wurtzite ZnS (space group P63mc), -1% biaxial strain in the (0001) plane
functional: PBEsol on HSE06 bands + spin-orbit coupling
isotropic average of the electron mobility at T = 300 K: 474.3 cm² V⁻¹ s⁻¹
mean mobility of electrons parallel to the strained plane at T = 300 K: 458.9 cm² V⁻¹ s⁻¹
electron mobility μ⊥ (perpendicular to the strained plane, T = 300 K): 505.2 cm² V⁻¹ s⁻¹
isotropically averaged hole mobility (T = 300 K): 45.52 cm² V⁻¹ s⁻¹
⟨μh⟩ in the strained plane (300 K): 52.07 cm² V⁻¹ s⁻¹
μp normal to the strained plane at 300 K: 32.43 cm² V⁻¹ s⁻¹
experiment: ZnS (phase not stated): electron mobility 140 cm²/(V s) (300 K, undoped); unstrained ZnS (β, zincblende, F-43m): hole mobility 10 cm²/(V s)

AlSb
functional: PBEsol on HSE06 bands + spin-orbit coupling
isotropic average of the electron mobility at T = 300 K: 342.7 cm² V⁻¹ s⁻¹
isotropically averaged hole mobility (T = 300 K): 461.8 cm² V⁻¹ s⁻¹
experiment: electron mobility 200 cm²/(V s) (298 K), hole mobility 450 cm²/(V s) (8.9e+14 carriers per cm³, 295 K, Hall mobility, room-temperature Hall measurement)

Ge, -1.5% isotropic strain within the (001) plane
functional: PBEsol on HSE06 bands + spin-orbit coupling
isotropic average of the electron mobility at T = 300 K: 3180 cm² V⁻¹ s⁻¹
mean mobility of electrons parallel to the strained plane at T = 300 K: 3141 cm² V⁻¹ s⁻¹
electron mobility μ⊥ (perpendicular to the strained plane, T = 300 K): 3259 cm² V⁻¹ s⁻¹
isotropically averaged hole mobility (T = 300 K): 11480 cm² V⁻¹ s⁻¹
⟨μh⟩ in the strained plane (300 K): 14360 cm² V⁻¹ s⁻¹
experiment: unstrained Ge (Fd-3m): electron mobility 3900 cm²/(V s) (295 K), hole mobility 1900 cm²/(V s) (bulk)

rhombohedral ScInN2 (space group R3m), -0.8% isotropic strain within the (0001) plane
functional: PBEsol on HSE06 bands + spin-orbit coupling
isotropic average of the electron mobility at T = 300 K: 704.1 cm² V⁻¹ s⁻¹
mean mobility of electrons parallel to the strained plane at T = 300 K: 750.1 cm² V⁻¹ s⁻¹
electron mobility μ⊥ (perpendicular to the strained plane, T = 300 K): 612.1 cm² V⁻¹ s⁻¹
isotropically averaged hole mobility (T = 300 K): 25.03 cm² V⁻¹ s⁻¹
⟨μh⟩ in the strained plane (300 K): 35.25 cm² V⁻¹ s⁻¹
μp normal to the strained plane at 300 K: 4.599 cm² V⁻¹ s⁻¹

CdTe, +1.5% isotropic strain within the (001) plane
functional: PBEsol on HSE06 bands + spin-orbit coupling
isotropic average of the electron mobility at T = 300 K: 1281 cm² V⁻¹ s⁻¹
mean mobility of electrons parallel to the strained plane at T = 300 K: 1275 cm² V⁻¹ s⁻¹
electron mobility μ⊥ (perpendicular to the strained plane, T = 300 K): 1294 cm² V⁻¹ s⁻¹
isotropically averaged hole mobility (T = 300 K): 122.5 cm² V⁻¹ s⁻¹
⟨μh⟩ in the strained plane (300 K): 105.3 cm² V⁻¹ s⁻¹
μp normal to the strained plane at 300 K: 156.8 cm² V⁻¹ s⁻¹
experiment: unstrained CdTe (zinc blende, F-43m): hole mobility 100 cm²/(V s) (approximate); unstrained CdTe (zincblende, F-43m): electron mobility 1050 cm²/(V s) (300 K, high purity)

zinc-blende BeS, at 3 gigapascals
functional: PBEsol on HSE06 bands + spin-orbit coupling
isotropic average of the electron mobility at T = 300 K: 678.7 cm² V⁻¹ s⁻¹
isotropically averaged hole mobility (T = 300 K): 184.1 cm² V⁻¹ s⁻¹

zinc-blende BP (space group F-43m), -3% uniaxial strain along [111]
functional: PBEsol on HSE06 bands + spin-orbit coupling
isotropic average of the electron mobility at T = 300 K: 583.7 cm² V⁻¹ s⁻¹
electron mobility parallel to the applied stress at 300 K: 330.8 cm² V⁻¹ s⁻¹
μn (⊥ stress, avg., 300 K): 710.1 cm² V⁻¹ s⁻¹
isotropically averaged hole mobility (T = 300 K): 4197 cm² V⁻¹ s⁻¹
hole mobility along the stress direction at 300 K: 7968 cm² V⁻¹ s⁻¹
mean transverse hole mobility μh (⊥ loading axis, T = 300 K): 2312 cm² V⁻¹ s⁻¹
experiment: unstrained BP (F-43m): hole mobility 500 cm²/(V s) (300 K, drift mobility, purest material); unstrained BP (zincblende, F-43m): electron mobility 120 cm²/(V s)

YGaN2 (space group P-4m2), +0.75% biaxial strain in the (110) plane
functional: PBEsol on HSE06 bands + spin-orbit coupling
remark: doubtful
isotropic average of the electron mobility at T = 300 K: 490.7 cm² V⁻¹ s⁻¹
mean mobility of electrons parallel to the strained plane at T = 300 K: 499.6 cm² V⁻¹ s⁻¹
electron mobility μ⊥ (perpendicular to the strained plane, T = 300 K): 472.7 cm² V⁻¹ s⁻¹

Mg2Si (space group Fm-3m), -1.6% biaxial strain in the (001) plane
functional: PBEsol on HSE06 bands + spin-orbit coupling
isotropic average of the electron mobility at T = 300 K: 615.8 cm² V⁻¹ s⁻¹
mean mobility of electrons parallel to the strained plane at T = 300 K: 555.7 cm² V⁻¹ s⁻¹
electron mobility μ⊥ (perpendicular to the strained plane, T = 300 K): 735.9 cm² V⁻¹ s⁻¹
isotropically averaged hole mobility (T = 300 K): 212.9 cm² V⁻¹ s⁻¹
⟨μh⟩ in the strained plane (300 K): 223.9 cm² V⁻¹ s⁻¹
μp normal to the strained plane at 300 K: 190.8 cm² V⁻¹ s⁻¹
experiment: unstrained Mg2Si (Fm-3m): electron mobility 405 cm²/(V s) (300 K, Hall mobility); unstrained Mg2Si (antifluorite, Fm-3m): hole mobility 70 cm²/(V s) (298 K)

tetragonal AlBAs2 (space group P-4m2), -1% isotropic strain within the (001) plane
functional: PBEsol on HSE06 bands + spin-orbit coupling
remark: doubtful
isotropic average of the electron mobility at T = 300 K: 224.2 cm² V⁻¹ s⁻¹
mean mobility of electrons parallel to the strained plane at T = 300 K: 186.5 cm² V⁻¹ s⁻¹
electron mobility μ⊥ (perpendicular to the strained plane, T = 300 K): 299.4 cm² V⁻¹ s⁻¹
isotropically averaged hole mobility (T = 300 K): 945.7 cm² V⁻¹ s⁻¹
μp normal to the strained plane at 300 K: 859.9 cm² V⁻¹ s⁻¹

trigonal Sc2AlN3 (space group P3m1)
functional: PBEsol on HSE06 bands + spin-orbit coupling
isotropic average of the electron mobility at T = 300 K: 27.32 cm² V⁻¹ s⁻¹
in-plane (basal) electron mobility at 300 K: 21.26 cm² V⁻¹ s⁻¹
μn (∥ c, T = 300 K): 39.43 cm² V⁻¹ s⁻¹

alpha-alane (AlH3)
functional: PBEsol on HSE06 bands + spin-orbit coupling
isotropic average of the electron mobility at T = 300 K: 659.6 cm² V⁻¹ s⁻¹
in-plane (basal) electron mobility at 300 K: 462.6 cm² V⁻¹ s⁻¹
μn (∥ c, T = 300 K): 1054 cm² V⁻¹ s⁻¹

AlN (space group F-43m)
functional: PBEsol on HSE06 bands + spin-orbit coupling
remark: doubtful
isotropic average of the electron mobility at T = 300 K: 604.0 cm² V⁻¹ s⁻¹
experiment: AlN (P63mc): electron mobility 426 cm²/(V s)

tetragonal GaAlP2 (space group P-4m2)
functional: PBEsol on HSE06 bands + spin-orbit coupling
isotropic average of the electron mobility at T = 300 K: 233.6 cm² V⁻¹ s⁻¹
in-plane (basal) electron mobility at 300 K: 183.6 cm² V⁻¹ s⁻¹
μn (∥ c, T = 300 K): 333.8 cm² V⁻¹ s⁻¹
isotropically averaged hole mobility (T = 300 K): 134.7 cm² V⁻¹ s⁻¹
basal-plane hole mobility at 300 K: 137.3 cm² V⁻¹ s⁻¹
μh (∥ c, 300 K): 129.4 cm² V⁻¹ s⁻¹

rock-salt CaS (space group Fm-3m)
functional: PBEsol on HSE06 bands + spin-orbit coupling
isotropic average of the electron mobility at T = 300 K: 80.10 cm² V⁻¹ s⁻¹